r2SCAN predicts that Te in P3_121 has a lowest optical phonon at the zone centre (negative if imaginary) of 82.11 cm⁻¹, a mean linear thermal expansion coefficient at 300 K of 29.06 10⁻⁶/K, a thermal expansion coefficient across the c axis at 300 K of 47.67 10⁻⁶/K, a mean Grüneisen parameter at 300 K of 0.979, a heat capacity at constant pressure at 300 K of 25.14 J/(mol K) and an entropy at 298.15 K of 50.65 J/(mol K). In the lab, Te (P3121) shows a linear thermal expansion coefficient of 16.75 10⁻⁶/K (313 K), a linear thermal expansion coefficient of 27.51 10⁻⁶/K (hexagonal, in the basal plane, X-ray lattice constants), a Grüneisen parameter of 1.28 (thermodynamic), a heat capacity of 25.73 J/(mol K) (at 298 K) and a standard entropy of 11.88 cal/(mol K) (hexagonal (trigonal symmetry), 298 K). PET-OMAD-S (machine-learned potential) predicts that A15 Zr3Hg has a lowest optical phonon at the zone centre (negative if imaginary) of 80.05 cm⁻¹, a mean linear thermal expansion coefficient at 300 K of 9.627 10⁻⁶/K, a mean Grüneisen parameter at 300 K of 1.647, a heat capacity at constant pressure at 300 K of 98.08 J/(mol K) and an entropy at 298.15 K of 158.68 J/(mol K).